Li2WO4 (lithium tungsten oxide) [I-4, tetragonal]
functional: r²SCAN
static ε_r: 4.9
measured: Li2WO4 (R-3): static permittivity = 5.5 (ceramic, microwave frequency, sintered at 640 C)

Na4BN2(N3) [P2/m, monoclinic]
functional: r²SCAN
ε_∞: 2.88
min. optical phonon freq.: 107 cm^-1
highest Γ-point phonon frequency including LO–TO splitting: 2194 cm^-1
dielectric factor 1/ε∞ − 1/ε0 in the Fröhlich coupling: 0.207

AgAuSn [I4/mmm]
functional: GGA-PBEsol
density ρ: 11.91 g/cc
mean NN distance: 2.768 Å
a: 4.100 Å
c lattice constant: 14.05 Å
avg. NN distance at the Ag site (12 neighbors): 2.948 Å

Ba2Nb3O9 [P-3m1, trigonal]
functional: r²SCAN
calculated bandgap: 0.00 eV

VSnS4 [P3m1, trigonal]
functional: PBE+D3(BJ)
ΔH_f: -0.66 eV per atom

HfGeTi2O8 [Pmm2, orthorhombic], -1% (001) biaxial strain
functional: r2SCAN+rVV10
remark: doubtful
c lattice constant: 11.63 Å

La3LuO4Cl4 [P4mm]
functional: HSE
net magnetization: 0.00 Bohr magnetons per atom

Sc2CuAl3 [P63/mmc, hexagonal]
functional: r²SCAN
modulus of rigidity: 76 GPa
Young's modulus: 182 GPa

omega-phase titanium, -1% (0001) biaxial strain
functional: GGA-PBEsol
electron-phonon resistivity at 300 K: 44.0 uOhm cm
measured: unstrained Ti (hexagonal): resistivity = 42 μΩ cm (ideal (bulk) value)

BiAlIrO6 [P-31c, trigonal]
functional: r²SCAN
density ρ: 7.99 g/cc
atomisation energy per atom: 4.94 eV per atom

Ni2TaGa [I4/mmm], no spin
functional: r²SCAN
V/N: 13.1 A^3/atom
measured: Ni2TaGa (Fm-3m): volume = 13.05 Å³/atom (diffraction)

MoNiB [Pnma, orthorhombic]
functional: a learned potential, at 300 K with vibrations, on a structure that the potential relaxed and DFT didn't
mean atomic volume at room temperature from a machine-learned force field with lattice vibrations: 10.27 A^3/atom

LiGaH4 [Cmcm]
functional: GGA-PBEsol
ΔH_f: -0.11 eV per atom

ZrSiC2 [R3m, rhombohedral], at p = 20 GPa
functional: GGA-PBEsol
lowest optical phonon frequency at Γ (imaginary shown as negative): 97.18 cm^-1

PbF2 [Fm-3m], at 20 GPa
functional: PET-OMAD-S (machine-learned potential)
arithmetic mean of the Voigt and Reuss shear moduli: 17.43 GPa
VRH Young's modulus: 50.53 GPa
C11: 190.7 GPa
C12: 154.6 GPa
C44: 17.01 GPa
VRH Poisson's ratio: 0.450
measured: PbF2 (cubic, Fm-3m) at ambient pressure: C11 = 88.8 GPa (single crystal, 300 K); PbF2 (fluorite, Fm-3m) at ambient pressure: C12 = 47.2 GPa (single crystal), C44 = 24.54 GPa (single crystal), Poisson's ratio = 0.334 (single crystal, 298 K, Hill average of single-crystal constants, resonance); PbF2 (β, Fm-3m) at ambient pressure: shear modulus = 22.7 GPa, Young's modulus = 60.6 GPa

K2LiBO3 [C2/m]
functional: r²SCAN
V/N: 16.2 A^3/atom
measured: K2LiBO3 (C2): volume = 13.66 Å³/atom (diffraction)